Sb₃Se₂ [#166] by r2SCAN+rVV10 → perceptual lightness L* 82, color coordinate a* -5, CIE 1976 b* coordinate -2, CIELAB chroma C* 5
Ca₂InGaS₅ [#36] by HSE06 hybrid DFT → computed smallest direct gap 2.97 eV, computed electronic band gap E_g with SOC included 2.87 eV
Tl3BiO3 [P21/m] by HSE06 hybrid DFT → computed monolayer bandgap E_g 1.99 eV
SrMg5 [P6/mmm] by PET-OMat-S (machine-learned potential) → polycrystalline shear modulus in the Voigt-Reuss-Hill approximation 17.95 GPa, Young's modulus E in the Hill approximation 44.71 GPa, C11 52.45 GPa, C12 20.11 GPa, C13 15.16 GPa, C33 57.51 GPa
WSe2 [P63mc] by r2SCAN+rVV10 → m_e* (DOS) 1.9 mₑ, N_C (300 K) 6.3e+19 cm^-3, energy separation to the next conduction band 0.04 eV, m_h* 0.84 mₑ, m_dh* 0.85 mₑ, hole effective density of states (Nv) at room temperature 2e+19 cm^-3 [lab value: WSe2 (monolayer, P63/mmc): hole mass 0.45 m_e (monolayer, temperature dependence of Shubnikov-de Haas oscillation amplitude)]
Sr3Ga2O6 [I4/mmm], at 600 K by r2SCAN meta-GGA → frequency ω at which the normalized cumulative κ_L reaches 50% 79 cm⁻¹, frequency ω at which the normalized cumulative κ_L reaches 90% 349 cm⁻¹
PdGeSeS₂ [#12], N_S, Wyckoff 4i, x = 0.13, y = 0, z = 0.96, growth conditions giving the defect its lowest formation energy by r2SCAN+rVV10 with HSE06 band edges → formation energy (charge 0, Fermi level at VBM) 3.26 eV, formation energy (charge -1, Fermi level at VBM) 4.05 eV
CoPSe [Pmn21] by DFT (PBEsol) → cell volume per atom 14.4 Å^3/atom
BaMgGa₂Al [#119] by r2SCAN meta-GGA → Bader volume averaged over Ba sites 27.2 Å³, Bader volume averaged over Mg sites 7.9 Å³, Bader volume averaged over Ga sites 32.0 Å³, Bader volume averaged over Al sites 20.4 Å³
CeH₂P₂O₆ [#164], nanosheet, 2-layer-thick film by r2SCAN+D4 → cleavage energy 0.25 J m⁻²
SrLi2O2 [I41/amd] by MACE-MPA-0 (machine-learned potential) → K_0 61 GPa
La₂Zn [#139] by r2SCAN meta-GGA → electric field gradient V_zz at La 6.20 ×10²¹ V/m², EFG asymmetry parameter η at the La site 0.00, absolute value of the nuclear quadrupole coupling constant of lanthanum 30.9 MHz, highest nuclear quadrupole resonance frequency of lanthanum 6.62 MHz, electric field gradient V_zz at Zn -1.29 ×10²¹ V/m², EFG asymmetry parameter η at the Zn site 0.00
V₂O₅ [#40] by HSE06 hybrid DFT → computed band gap 2.65 eV [lab value: V2O5 (Pmmn): optical gap 2.31 eV (powder, diffuse reflectance)]
Ca₂Ir₅InB₂ [#127] by r2SCAN meta-GGA → Ca 3d contribution to N(E_F) in states per eV per Ca atom 0.12, Ir 5d contribution to N(E_F) in states per eV per Ir atom 0.29, In 5s contribution to N(E_F) in states per eV per In atom 0.010, In 5p contribution to N(E_F) in states per eV per In atom 0.17, B 2p contribution to N(E_F) in states per eV per B atom 0.10
SnO₂ [#70] by PET-OMAD-S (machine-learned potential) → K_0 151 GPa [lab value: SnO2 (rutile, P42/mnm): bulk modulus 212.3 GPa]
MgCr3Te6 [P-31m] by r2SCAN meta-GGA → magnetic moment per atom 0.82 μ_B/atom
LiAlGeSiN4 [I-4] by r2SCAN meta-GGA → mass density 3.90 g/cm^3, decomposition energy (negative if stable) 21 meV/atom, cohesive energy E_c 5.16 eV/atom
ZnMnFe₄O₈ [#216] by r2SCAN+U and HSE06 → longitudinal e_max 0.15 C m⁻², maximum longitudinal piezoelectric strain constant 0.9 pC/N, maximum shear piezoelectric coefficient d 1.5 pC/N, magnitude of the piezoelectric charge constant under hydrostatic pressure 0.0 pC/N, maximum g_33 over all directions 6.2 mV m/N, maximum thickness-mode electromechanical coupling coefficient k_t² 0.1 %
CuPt-ordered InGaP₂ [#160], V_P, 3a site at (0, 0, 0.62) by r2SCAN with HSE06 band edges → no. of unpaired e⁻ (charge +1) 0.00, no. of unpaired e⁻ (charge 0) 1, no. of unpaired e⁻ (charge -1) 0.00
Gd3Pd6Sb5 [Pmmn] by r2SCAN meta-GGA → N(E_F) 0.40 per eV per atom
Sc₂PdZn₃ [#69] by r2SCAN meta-GGA → electric field gradient V_zz at Pd 13.6 ×10²¹ V/m², EFG asymmetry parameter η at the Pd site 0.04, absolute value of the nuclear quadrupole coupling constant of palladium 216 MHz, highest nuclear quadrupole resonance frequency of palladium 64.9 MHz
KTlGeO4 [P21/m] by r2SCAN meta-GGA → electric field gradient V_zz at Ge 5.86 ×10²¹ V/m², EFG asymmetry parameter η at the Ge site 0.73, absolute value of the nuclear quadrupole coupling constant of germanium 27.8 MHz, highest nuclear quadrupole resonance frequency of germanium 4.43 MHz
ilmenite MgSnO₃, Li_Mg by DD-RSH-CAM → charge-state transition level (+/0) referenced to the VBM 1.95 eV, charge-state transition level (+/0) under the CBM 4.08 eV, charge-state transition level (0/−) referenced to the VBM 2.29 eV, charge-state transition level (0/−) under the CBM 3.74 eV
BaLaNiSbO₆ [#8] by M08-SO → computed band gap 7.28 eV